Formula; Symmetry; System; Theory; Mean atomic volume [Å³/atom]; measured
Ti2MoCu; P4/mmm, #123; -; r²SCAN; 15.1; -
Rb3Sb2Br9; P-3m1; -; r²SCAN+D3; 35.9; volume 37.89 Å³/atom (diffraction)
GeSn2; P3m1; -; HISS; 30.4; -
Ti6CuGa; P-6m2; -; r²SCAN; 16.0; -
Ti4C; R-3m, #166; -; PET-OMat-S (machine-learned potential); 15.1; -
Y3ZrZn2; P4/mmm; -; r²SCAN; 24.4; -
Rb3La2NpS6; C2/m, #12; -; r²SCAN+rVV10; 29.8; -
AgGeP2; I-42d; -; WC; 20.9; -
Rb3K2TlCl6; C2/m, #12; -; r²SCAN+rVV10; 33.0; -
La4Zn2O; I4/mmm; -; r²SCAN; 27.0; -
Lu3GeS2; C2/c, #15; -; r²SCAN; 20.9; -
HfIrGe; P-62m, #189; -; r²SCAN; 16.4; -
GaBP2; P3m1, #156; -; r²SCAN; 15.8; -
Mo6AlPt; P-4m2, #115; m/n superlattice, m = 2, n = 2; EAM (force field); 16.2; -
Pt2ZnGe2; P-3m1, #164; at 6 gigapascals; PBEsol; 16.0; -
ScInW2O8; P-3m1, #164; at 4 gigapascals; PBEsol; 16.3; -
MoSe2; P42/mnm, #136; -; PBEsol; 20.8; -
TeSO6; C2/m, #12; -; r²SCAN; 13.4; -
RuSi2O7; P-1, #2; -; r²SCAN+rVV10; 13.0; -
TlNbOBr4; C2, #5; biaxially strained by +1.6% in the (010) plane; rev-vdW-DF2; 27.9; -
LaCo2Ga; Pmma, #51; -; r²SCAN; 18.3; -
ZnCd3SSe2Te; Cm, #8; uniaxial strain ε = +1% along [010]; r²SCAN; 27.8; -
Ra2AgF6; Cmce, #64; -; r²SCAN; 17.3; -
CsKLi4AsP; Pmm2; -; r²SCAN+rVV10; 24.1; -